Computed values

We ran r2SCAN + spin-orbit coupling on holes in monoclinic Ag2HgSSnTe3 in Cm (remark: The undoped crystal's own electrons and holes change the coefficient by 10 μV/K or more up to 10¹⁸ per cm³ at 300 K, up to 10¹⁹ at 600 K and up to 10²⁰ at 900 K, and the second set's often at heavier doping and lower temperature too. Those values, of which some even have their sign reversed, hang on the gap, and on giving electrons and holes the same relaxation time. r2SCAN usually makes a gap too narrow. HSE06 gives these bands a gap of 0.43 eV) and found that its peak thermoelectric power factor per relaxation time at room temperature for a thermopower magnitude of 100 μV/K or more is 6.1 ×10¹⁰ W/(m K² s).
We ran Boltzmann equation in PET-MAD, on a structure that the potential relaxed and DFT didn't on rhombohedral lithium gallate (LiGaO2) in R-3m (temperature: 300) and found that its mean lattice thermal conductivity κ_L at room temperature (BTE, machine learning potential) is 9.94 W/(m K), its lattice contribution to the thermal conductivity at room temperature, maximum over all directions (Boltzmann transport, machine-learnt potential) is 12.08 W/(m K), its smallest eigenvalue of κ_lat (ML potential, phonon BTE, T = 300 K) is 5.66 W/(m K), its highest-to-lowest directional ratio of lattice thermal conductivity κ_l at room temperature obtained by solving the BTE with a machine learning potential (MLP) is 2.13, its MLIP-BTE average κ_lat at room temperature with no isotope scattering is 10.06 W/(m K) and its mode-averaged relative phonon linewidth ⟨Γ/ω⟩ (MLFF + BTE, 300 K) is 3.78 %. Experimentally, LiGaO2 (Pna21) has a thermal conductivity of 17 W/(m K) (single crystal, 295 K, 3-omega).
When monoclinic dicesium uranyl tetrachloride (Cs2UO2Cl4) in C2/m is calculated with MGGAC (remark: doubtful), the direction-averaged hole mass m_h (harmonic mean) is 6.019 mₑ.
We ran G0W0 with spin-orbit coupling on AcBiO4 in Cmc21 and found that its theoretical bandgap energy is 2.42 eV.